rVV10 gives Al1 Bi1 Se1 (P2_1/m, #11) (+2.4% uniaxial strain along [010]) (remark: without LO-TO splitting) a highest-frequency Γ mode without LO–TO splitting of 359 cm-1.

r2SCAN+rVV10 gives Ac3 Cs3 Se8 Th1 (R-3m, #166) (remark: without LO-TO splitting) a highest-frequency Γ mode without LO–TO splitting of 167 cm-1.

DFT-PBEsol gives ordered Sn0.5Ge0.5S2 (I-4, #82) (+4.5% biaxial strain in the (100) plane, other dimensions held) (remark: without LO-TO splitting) a highest-frequency Γ mode without LO–TO splitting of 373 cm-1.

EAM (force field) gives Pt1 Ti1 Zr2 (P4/mmm, #123) (remark: without LO-TO splitting) a highest-frequency Γ mode without LO–TO splitting of 217 cm-1.

DFT-PBEsol predicts that Ni2GaSi (P4/mmm) (remark: without LO-TO splitting) has a highest-frequency Γ mode without LO–TO splitting of 340 cm-1.

DFT-PBEsol gives RuPdZn2 (Fm-3m) (remark: without LO-TO splitting) a highest-frequency Γ mode without LO–TO splitting of 226 cm-1.

DFT-r2SCAN predicts that Li1 Se2 Y1 (R-3m, #166) (remark: without LO-TO splitting) has a highest-frequency Γ mode without LO–TO splitting of 268 cm-1.

SG4 predicts that Ni1 Si1 Zr1 (P-62m, #189) (remark: without LO-TO splitting) has a highest-frequency Γ mode without LO–TO splitting of 429 cm-1.

DFT-r2SCAN predicts that CrMo3Ru2 (R-3m) (-2.4% biaxial strain in the (11-20) plane) (remark: without LO-TO splitting) has a highest-frequency Γ mode without LO–TO splitting of 406 cm-1.

EAM (force field) predicts that Ti2CoPd (P4/mmm) (remark: without LO-TO splitting) has a highest-frequency Γ mode without LO–TO splitting of 280 cm-1.

DFT-HSE06 predicts that AlB2-type TiB2 (P6/mmm, #191) (-1.5% uniaxial strain along [11-20]) (remark: without LO-TO splitting) has a highest-frequency Γ mode without LO–TO splitting of 966 cm-1.

DFT-HSE06 gives In2 Se1 (Cmcm, #63) (remark: without LO-TO splitting) a highest-frequency Γ mode without LO–TO splitting of 124 cm-1.

DFT-PBEsol gives Co2 Si2 Sr1 (I4/mmm, #139) (on the lattice of SrCo2Ge2) (remark: without LO-TO splitting) a highest-frequency Γ mode without LO–TO splitting of 375 cm-1.

rigid-ion Morse (force field) gives Ge1 Mg6 O8 (Fm-3m, #225) (remark: without LO-TO splitting) a highest-frequency Γ mode without LO–TO splitting of 804 cm-1.

PET-OMat-S (machine-learned potential) gives As1 Ge1 K1 (R3m, #160) (remark: without LO-TO splitting) a highest-frequency Γ mode without LO–TO splitting of 252 cm-1.

PET-MAD-S 1.6 (machine-learned potential) gives L12 Pt3Ti (Pm-3m, #221) (remark: without LO-TO splitting) a highest-frequency Γ mode without LO–TO splitting of 172 cm-1.

PET-OMAD-S (machine-learned potential) predicts that Au6 In1 Sn1 (P-6m2, #187) (remark: without LO-TO splitting) has a highest-frequency Γ mode without LO–TO splitting of 143 cm-1.

SevenNet-0 (machine-learned potential) predicts that TiNi2 (Cmcm) (+2% uniaxial strain along [010]) (remark: without LO-TO splitting) has a highest-frequency Γ mode without LO–TO splitting of 276 cm-1.

DFT-PBEsol gives ordered PbS0.75Se0.25 (R3m, #160) (remark: without LO-TO splitting) a highest-frequency Γ mode without LO–TO splitting of 239 cm-1.

r2SCAN+rVV10 predicts that ordered Rb1.5K0.5S (P-4m2, #115) (remark: without LO-TO splitting) has a highest-frequency Γ mode without LO–TO splitting of 187 cm-1.

PET-OMAD-S (machine-learned potential) predicts that Ag3 Cd1 Pt6 (Pm, #6) (+1.5% biaxial strain in the (010) plane) (remark: without LO-TO splitting) has a highest-frequency Γ mode without LO–TO splitting of 204 cm-1.

PET-MAD-S 1.6 (machine-learned potential) predicts that Ge1 Sc2 Te4 (I-4, #82) (remark: without LO-TO splitting) has a highest-frequency Γ mode without LO–TO splitting of 234 cm-1.

DFT-r2SCAN gives Hf1 N2 S1 Ti1 (I4mm, #107) (remark: without LO-TO splitting) a highest-frequency Γ mode without LO–TO splitting of 676 cm-1.

MACE-MPA-0 (machine-learned potential) gives Mn1 Ni4 Pd2 Pt1 (P4/mmm, #123) (remark: without LO-TO splitting) a highest-frequency Γ mode without LO–TO splitting of 222 cm-1.

PET-OMAD-S+D3(BJ) (machine-learned potential) gives Ge1 S2 Se4 Sn2 (P3m1, #156) (remark: doubtful: it relaxed to a cell whose proportions differ from the given one's by over 8%; without LO-TO splitting) a highest-frequency Γ mode without LO–TO splitting of 320 cm-1.

DFT-r2SCAN gives B2 Ir2 Sm1 (Fddd, #70) (remark: has imaginary modes; without LO-TO splitting) a highest-frequency Γ mode without LO–TO splitting of 826 cm-1.

DFT-HSE06 gives Hf2 O1 Si1 (P6_3/mmc, #194) (remark: without LO-TO splitting) a highest-frequency Γ mode without LO–TO splitting of 464 cm-1.

DFT-PBEsol gives Mg2 O3 Zn1 (I4/mmm, #139) (+1% biaxial strain in the (100) plane, other dimensions held) (remark: without LO-TO splitting) a highest-frequency Γ mode without LO–TO splitting of 544 cm-1.

DFT-PBEsol predicts that In3AsSb2 (P3m1) (remark: without LO-TO splitting) has a highest-frequency Γ mode without LO–TO splitting of 203 cm-1.

DFT-PBEsol predicts that Ga3 In1 P1 Sb3 (Amm2, #38) (remark: without LO-TO splitting) has a highest-frequency Γ mode without LO–TO splitting of 310 cm-1.

DFT-PBEsol gives Al1 Sb1 (P4_2/mnm, #136) (on the lattice of GaSb) (remark: without LO-TO splitting) a highest-frequency Γ mode without LO–TO splitting of 335 cm-1. Experiment gives unstrained Al1 Sb1 (F-43m) a highest zone-centre phonon of 319 cm⁻¹ (infrared reststrahlen reflectivity).

DFT-PBEsol gives Bi3 La3 Se1 Te2 Y3 (Cm, #8) (at 1 GPa) (remark: without LO-TO splitting) a highest-frequency Γ mode without LO–TO splitting of 168 cm-1.